First-principles data

trigonal Pt2Ga3 [No. 164], in the Ni2Ga3 lattice | GGA-PBEsol | density of states within about 0.2 eV of the Fermi energy 0.172 states/eV per atom | direction-averaged ωp 6.060 eV | unscreened plasma energy in the basal plane 6.657 eV | intraband plasma frequency ωp (E ∥ c) 4.642 eV | direction-averaged ρλ 14.71 10⁻¹⁶ Ω m² | basal-plane ρλ 12.27 10⁻¹⁶ Ω m²
AlB2-type YB2, 8 GPa | GGA-PBEsol | density of states within about 0.2 eV of the Fermi energy 0.338 states/eV per atom | mean carrier speed at the Fermi energy 5.870 10⁵ m/s | Hill-averaged shear modulus GH 177.4 GPa | modulus of elasticity (Hill average) 411.9 GPa | elastic stiffness constant C11 429.1 GPa | elastic stiffness constant C12 58.87 GPa
Cu, (001) biaxial strain, ε = -2.4% | r2SCAN meta-GGA | density of states within about 0.2 eV of the Fermi energy 0.283 states/eV per atom | mean carrier speed at the Fermi energy 11.44 10⁵ m/s | direction-averaged ωp 9.315 eV | unscreened plasma energy in the basal plane 9.292 eV | intraband plasma frequency ωp (E ∥ c) 9.361 eV | direction-averaged ρλ 6.501 10⁻¹⁶ Ω m²; vs experiment: unstrained Cu (Fm-3m): plasma energy 8.8 eV (Drude fit to optical data), plasma energy 8.7 eV (Drude fit with constant interband permittivity), plasma energy 8.4 eV (300 K, infrared Drude fit)
hexagonal TaWRuC [No. 187] | r2SCAN meta-GGA | density of states within about 0.2 eV of the Fermi energy 0.541 states/eV per atom
fcc Co | DFT-LDA | density of states within about 0.2 eV of the Fermi energy 1.228 states/eV per atom | mean carrier speed at the Fermi energy 3.532 10⁵ m/s | spin polarization near the Fermi level -63.68 % | largest on-site spin moment 1.569 μB; vs experiment: Co (cubic close-packed (fcc), nanocrystalline, Fm-3m): ordered moment 1.8 μB (film, 21.6 nm, for Co, 300 K, SQUID magnetometry)
Nb2AlC MAX phase [No. 194], (10-10) biaxial strain, ε = -4.5% | DFT-LDA | density of states within about 0.2 eV of the Fermi energy 0.379 states/eV per atom
C40 TaSi2 [P6222] | r2SCAN meta-GGA | density of states within about 0.2 eV of the Fermi energy 0.340 states/eV per atom
MnAuCoNi5 [Pmmm] | GGA-PBEsol | density of states within about 0.2 eV of the Fermi energy 1.186 states/eV per atom | spin polarization near the Fermi level -27.69 % | largest on-site spin moment 3.040 μB